Computed values

At the G0W0 with the Bethe-Salpeter equation (from r²SCAN) level, LiTiO(AsO4) in C2/c shows a computed optical energy gap from BSE on top of G0W0 of 3.97 eV, a G0W0-BSE energy of the first direct exciton of 3.97 eV and a computed E$_b$ of the optical-gap exciton of 0.97 eV.
According to G0W0 with the Wannier-Mott model (from r²SCAN), ordered Mg$_{0.4}$Cd$_{0.6}$Se in Cmc2$_1$ (remark: with the binding by the Wannier-Mott model) has a computed optical energy gap from BSE on top of G0W0 of 2.66 eV and a G0W0-BSE energy of the first direct exciton of 2.66 eV.
In experiments on Bi2Ga4O9 (Pbam), the band gap is 2.75 eV (powder). According to G0W0 with the Bethe-Salpeter equation (from r²SCAN), Bi2Ga4O9 in Pbam has a computed optical energy gap from BSE on top of G0W0 of 4.48 eV, a G0W0-BSE energy of the first direct exciton of 4.50 eV and a computed E$_b$ of the optical-gap exciton of 0.40 eV.